Simulation summary

| compound | symmetry | system | measured | theory | remark | result |
|---|---|---|---|---|---|---|
| GdPt | Pnma, orthorhombic | - | volume 22.25 Å³/atom (diffraction) | DFT-HSE06 | - | volume 23 Å³/atom |
| spinel Mg₂SiO₄ | - | silicon antisite on the magnesium site (Si_Mg) | - | r2SCAN with HSE06 band edges | - | zero phonon line (hole capture at charge 0) 4.74 eV; relaxation energy (hole capture at charge 0) 1.76 eV; mean phonon energy (hole capture at charge 0) 78 meV; lower bound on the Huang Rhys factor (hole capture at charge 0) 22.6; classical barrier to nonradiative capture (hole capture at charge 0) 1.26 eV; emission peak if radiative (hole capture at charge 0) 2.98 eV |
| HgGaSSe | R3m | - | - | HSE06+D3(BJ) | - | formation energy -0.2 eV/atom |
| Mg₈SnBi₂ | C2/m, monoclinic | - | - | DFT-r2SCAN | - | elastic constant (C44) 18.6 GPa; elastic constant (C55) 17.0 GPa; elastic constant (C66) 17.7 GPa; elastic constant (C15) 7.8 GPa; elastic constant (C25) -7.2 GPa; elastic constant (C35) -5.6 GPa |
| Y2Co2B2CN | P4mm | - | - | DFT-r2SCAN | - | resistivity times mean free path along worst axis 58.6 ×10⁻¹⁶ Ω m² |
| Sc₂SbBi | P6₃/mmc, hexagonal | at 1.5 GPa | - | vdW-DF-cx | - | lowest optical phonon at the zone centre (negative if imaginary) 59.39 cm⁻¹ |
| HfW₂C₂ | R-3m, rhombohedral | - | - | r2SCAN-L | - | density of states within about 0.4 eV of the Fermi level 0.424 states/eV per atom |
| F | Cmce | at 3 GPa | - | DFT (LDA) | - | lowest optical phonon at the zone centre (negative if imaginary) 65.03 cm⁻¹ |
| RuIn₃ | P4₂/mnm, tetragonal | - | Debye temperature 258 K (single crystal, calorimetric, specific heat) | r2SCANh | - | Debye temperature 308 K |
| Ti₅Si₄ | P4₁2₁2, tetragonal | neutral titanium-site vacancy (V_Ti), 8b lattice site, (x, y, z) = (0.0, 0.85, 0.12), Ti-rich chemical potential limit | - | DFT-r2SCAN | - | formation energy 3.1 eV |
| KPdSn₃ | I4mm, tetragonal | (001) facet | - | DFT-r2SCAN | on the first side of (001), C next to K and Pd, O to K, Pd and Sn | barrier to splitting gaseous CO2 in r2SCAN 0.917 eV; barrier to splitting adsorbed CO2 in r2SCAN 1.50 eV; transition-state energy for splitting CO2 in r2SCAN 0.92 eV |
| Pb2SnS2Te | P-3m1 | +2.4% uniaxial strain along [0001] | - | WC | - | volume 27 Å³/atom |
| MgYZn | P-62m, hexagonal | - | - | DFT-PBEsol | - | density of states within about 0.4 eV of the Fermi level 0.755 states/eV per atom |
| SrTeS₃ | Pna2₁, orthorhombic | - | - | r2SCAN+rVV10 | - | mean Bader basin volume (Sr) 19.4 Å³; mean Bader basin volume (Te) 21.4 Å³; mean Bader basin volume (S) 30.8 Å³ |
| ordered CdSe₀.₅S₀.₅ | R3m, rhombohedral | temperature: 300 | - | DFT-r2SCAN | - | lattice thermal conductivity in its best direction at 300 K by the Boltzmann equation in r2SCAN 7.67 W/(m K); mean lattice thermal conductivity with one isotope of each element at 300 K by the Boltzmann equation in r2SCAN 7.85 W/(m K); share of the heat-carrying phonons' scattering that is by four-phonon collisions at 300 K by the Boltzmann equation in r2SCAN 37.8 %; free path beyond which half of the heat is carried at 300 K by the Boltzmann equation in r2SCAN 167.3 nm; lattice thermal conductivity along a at 300 K by the Boltzmann equation in r2SCAN 7.67 W/(m K); lattice thermal conductivity along b at 300 K by the Boltzmann equation in r2SCAN 7.67 W/(m K) |
| Na₃Co₃MnO₈ | R-3m, rhombohedral | - | - | r2SCAN+U | - | distance to the next valence band of its spin 0.00 eV |
| Sc₁₅Os₅C₁₉ | P2/m, monoclinic | - | - | r2SCAN+rVV10 | - | formation energy -0.6 eV/atom |
| V₂MoO₈(010) [Cmm2] on a Sn₂S₃(101) [Pnma] substrate | - | - | - | r2SCAN+rVV10 with HSE06 band edges | - | valence offset (film less substrate) -1.72 eV; conduction offset (film less substrate) -0.99 eV |
| LiTaSiO5 | C2/c | - | - | DFT-r2SCAN | - | field gradient Vzz (Li) -0.176 ×10²¹ V/m²; field gradient's asymmetry (Li) 0.74; quadrupole coupling size (Li) 0.170 MHz; highest NQR line (Li) 0.093 MHz; field gradient Vzz (Ta) -12.2 ×10²¹ V/m²; field gradient's asymmetry (Ta) 0.64 |
| MgCm2VO6 | C2/m | - | - | r2SCAN+U | - | sizes of spin moments (with spin-orbit coupling, Cm) 6.23 μB; sizes of spin moments (with spin-orbit coupling, V) 0.78 μB; net spin moment (with spin-orbit coupling) 1.00 μB per formula unit |
| O3-NaRhO₂ | R-3m, rhombohedral | chlorine-on-oxygen substitution (Cl_O) | - | r2SCAN with HSE06 band edges | further charges may be stable | transition level above valence band (+1/0) 2.11 eV; transition level below conduction band (+1/0) 1.11 eV |
| K2NaInCl6 | P21/c | - | - | r2SCAN+rVV10 | - | highest phonon frequency 303 cm-1; highest longitudinal phonon frequency at gamma 303 cm-1; mean phonon frequency 142 cm-1; Debye temperature of the mean phonon frequency 272 K; widest phonon gap 11 cm-1; zero point energy 26.3 meV/atom |
| BaGeS₃ | P2₁/c, monoclinic | - | - | r2SCAN+rVV10 | - | gap slope with pressure -11.2 meV/GPa; theoretical gap slope with log volume 0.35 eV; theoretical least direct gap slope with log volume 0.35 eV; hydrostatic bulk modulus 31.0 GPa |
| V5Ir | Cmmm | - | - | DFT-r2SCAN | - | resistivity times mean free path along worst axis 10.5 ×10⁻¹⁶ Ω m² |